Simulation summary

[r2SCAN with HSE06 band edges] LiScO2 (lithium scandium oxide) [I4_1/amd], C_{O} defect, at the allowed chemical potentials that minimize its formation energy: formation energy in the +4 charge state with the Fermi level at the valence band maximum = -6.90 eV, formation energy in the +3 charge state with the Fermi level at the valence band maximum = -4.12 eV, formation energy in the +1 charge state with the Fermi level at the valence band maximum = 1.13 eV, formation energy in the 0 charge state with the Fermi level at the valence band maximum = 3.83 eV, formation energy in the -1 charge state with the Fermi level at the valence band maximum = 7.03 eV, formation energy in the -2 charge state with the Fermi level at the valence band maximum = 10.80 eV
[r2SCAN+SOC] La5AgS8 (lanthanum silver sulfide) [I-4]: undoped Seebeck coefficient α at 900 K (scattering rate ∝ DOS) = -628 μV/K
[r2SCAN] HfZr5C5 (hafnium zirconium carbide) [C2/m]: Zr–C nearest-neighbor distance = 2.25 Å, Hf–C nearest-neighbor distance = 2.35 Å
[r2SCAN] NiPd3O8 (nickel palladium oxide) [P4_332], (1 0 0) facet, without spin polarization: surface energy = 1.44 J/m^2
[PET-OMAD-S (machine-learned potential)] Ca-Mg-In compound CaMgIn [P4/nmm]: compression modulus = 35 GPa
[r2SCAN] F1 O3 Ti1 Y1 [C2/m]: 44 component of the elastic stiffness tensor in Voigt notation = 58.2 GPa, 55 component of the elastic stiffness tensor in Voigt notation = 33.0 GPa, 66 component of the elastic stiffness tensor in Voigt notation = 34.4 GPa, 15 component of the elastic stiffness tensor in Voigt notation = -27.1 GPa, 25 component of the elastic stiffness tensor in Voigt notation = -11.2 GPa, 35 component of the elastic stiffness tensor in Voigt notation = -29.3 GPa
[r2SCAN] C14 Laves phase DyMg2: partial DOS of Dy 5d states at EF per eV and Dy atom = 1.75
[HSE06] Ba2GaVO6 [Fm-3m], on the lattice of Ba2GaNbO6: calculated minimum vertical band gap = 2.848 eV
[r2SCAN] chalcopyrite AgGaS2 [I-42d]: formation energy from the elements = -0.65 eV/atom; vs experimental value: formation enthalpy = -302.8 kJ/mol (298 K, EMF)
[SOGGA] L12 Ni3Sn [Pm-3m]: formation energy from the elements = -0.27 eV/atom; vs experimental value: Ni3Sn (P63/mmc): formation enthalpy = -0.243 eV per atom
[r2SCAN with HSE06 band edges] F1 K5 O13 Si4 Y2 [P2_1/m], V_{K} defect, 2e (0.3, 0.25, 0.49), under optimal growth conditions for forming this defect (remark: further charges may be stable): formation energy in the 0 charge state with the Fermi level at the valence band maximum = 1.11 eV, formation energy in the -1 charge state with the Fermi level at the valence band maximum = 2.50 eV
[LDA (VWN)] Au-Pd compound AuPd [I4_1/amd] (remark: doubtful): ⟨vF⟩ = 2.998 10⁵ m/s
[r2SCAN] ordered ZnGeAs1.5P0.5 [C2] (remark: signs depend on the cell's orientation): second-order non-linear optical coefficient d16 = -141 pm/V, second-order non-linear optical coefficient d23 = 123 pm/V, second-order non-linear optical coefficient d14 = 106 pm/V, second-order non-linear optical coefficient d22 = -12.0 pm/V
[LDA] La-Sn compound LaSn3 [R-3m]: compression modulus = 65 GPa; vs experimental value: LaSn3 (Pm-3m): bulk modulus = 51.5 GPa (295 K, from elastic constants of the neutron phonon dispersion)
[r2SCAN] Ti-Pt-Zn compound TiPt3Zn2 [P-3m1]: imaginary part of the interband dielectric function at 3 eV = 14, imaginary part of the interband dielectric function at 5 eV = 8.5
[r2SCAN] CsCr5Se8 (cesium chromium selenide) [C2/m]: linear pressure coefficient of Eg = -31.2 meV/GPa, calculated volume deformation potential of the band gap aV = 1.59 eV, calculated dE_g^dir/d ln V = 0.65 eV, normalized volume derivative of the magnetic moment, (V/M)(dM/dV) = 0.41, B = 51.1 GPa
[r2SCAN+rVV10] C4H8N4O2 [P-1]: average C Bader charge = 1.03 e, average H Bader charge = 0.47 e, average O Bader charge = -1.28 e, average N Bader charge = -1.33 e
[r2SCAN] La-Cu-Al-Sn compound La2Cu4AlSn3 [P-4m2]: abs(CQ) for Al = 8.98 MHz, maximum aluminum nuclear quadrupole resonance (NQR) frequency = 2.69 MHz
[r2SCAN+rVV10] half-Heusler MgAgSb, absolute temperature 300 K: phononic part of the thermal conductivity = 3.6 W/(m·K), isotopically pure lattice thermal conductivity = 3.6 W/(m·K), lattice thermal conductivity at a crystallite size of 100 nm = 2.4 W/(m·K), lattice thermal diffusivity (D_lat) = 2.1 mm²/s, CV per unit volume = 1.75 MJ/(m³ K), mode-heat-capacity-weighted average anharmonic linewidth as a percentage of frequency = 3.0; vs experimental value: MgAgSb (I-4c2): thermal conductivity = 0.85 W/(m K) (300 K, less the electrons' part, fit to measured lattice thermal conductivity)
[r2SCAN] Ho-Co-Sn compound Ho7Co6Sn23 [P-3m1]: colour parameter L* = 81, redness (a*) = 0.00, color parameter b* = 1, CIE 1976 a,b chroma = 1
[HSE06+SOC] YIr4B4 (yttrium iridium boride) [P4_2/n]: intrinsic Seebeck coefficient at 300 K = 10 μV/K, intrinsic Seebeck coefficient at 600 K = 12 μV/K, intrinsic Seebeck coefficient at 900 K = 14 μV/K
[r2SCAN] Np3HfZr2N6 (neptunium hafnium zirconium nitride) [C2/m]: per-atom electron population of the occupied Zr(4d) states = 2.3, centroid of the occupied Zr 4d PDOS (EF = 0) = -3.66 eV, per-atom electron population of the occupied N(2p) states = 4.0, centroid of the occupied N 2p PDOS (EF = 0) = -4.38 eV
[r2SCAN] Ca-Y-Li-Pb compound CaYLi2Pb2 [P-3m1]: formation energy from the elements = -0.64 eV/atom
[r2SCAN+rVV10] Ag2 Ba1 S1 Se3 Si1 [P1]: 44 component of the elastic stiffness tensor in Voigt notation = 17.1 GPa, 55 component of the elastic stiffness tensor in Voigt notation = 16.8 GPa, 66 component of the elastic stiffness tensor in Voigt notation = 20.5 GPa, 14 component of the elastic stiffness tensor in Voigt notation = -5.1 GPa, 15 component of the elastic stiffness tensor in Voigt notation = 7.6 GPa, 16 component of the elastic stiffness tensor in Voigt notation = -8.4 GPa
[r2SCAN with HSE06 band edges] half-Heusler TiPtGe [F-43m], Ge vacancy (remark: further charges may be stable): (2-/3-) thermodynamic transition level above the valence band edge = 1.06 eV, (2-/3-) thermodynamic transition level below the conduction band edge = 0.57 eV, (3-/4-) thermodynamic transition level above the valence band edge = 1.17 eV, (3-/4-) thermodynamic transition level below the conduction band edge = 0.45 eV
[r2SCAN+rVV10] amorphous P12Se88 (remark: a learned potential made the glass): harmonic vibrational heat capacity per unit mass at 100 K = 0.234 J/(g K), harmonic vibrational heat capacity per unit mass at 150 K = 0.277 J/(g K), harmonic vibrational heat capacity per unit mass at 200 K = 0.299 J/(g K), harmonic vibrational heat capacity per unit mass at 250 K = 0.312 J/(g K), harmonic vibrational heat capacity per unit mass at 300 K = 0.320 J/(g K), harmonic vibrational heat capacity per unit mass at 400 K = 0.329 J/(g K)
[r2SCAN] B1 Hf4 N3 [Pm-3m]: ħΩ_p = 5.8 eV, root-mean-square Fermi velocity = 0.77 ×10⁶ m/s, density of states at the Fermi level for both spins = 0.26 per eV per atom, electron–phonon coupling constant λ = 0.60, λtr = 0.74, energy below which phonons contribute 50% of the transport coupling constant λtr = 20 meV
[r2SCAN+U] scheelite-type ErCrO4: max. spin moment in a sphere (excl. 4f moments) = 0.80 μB
[r2SCAN+rVV10] Ca-In-Bi compound Ca2In3Bi3 [Pmmm]: imaginary part of the interband dielectric function at 0.5 eV = 129, imaginary part of the interband dielectric function at 0.75 eV = 87, imaginary part of the interband dielectric function at 1 eV = 53, imaginary part of the interband dielectric function at 1.25 eV = 38, imaginary part of the interband dielectric function at 1.5 eV = 27, imaginary part of the interband dielectric function at 2 eV = 17
[HSE06] V-Ga compound VGa3 [I4/mmm]: calculated bandgap energy = 0.00 eV
[r2SCAN+rVV10] Ba6P2SBr2 [C2/m]: principal EFG component Vzz at the Br site = -1.26 ×10²¹ V/m², η of the EFG at Br = 0.43, abs(CQ) for Br = 9.41 MHz, maximum bromine nuclear quadrupole resonance (NQR) frequency = 4.85 MHz
[r2SCAN] Zr2TiBe3Si3 (zirconium titanium beryllium silicide) [P6_3/mcm]: modulus of elasticity in shear = 116 GPa, elastic modulus = 273 GPa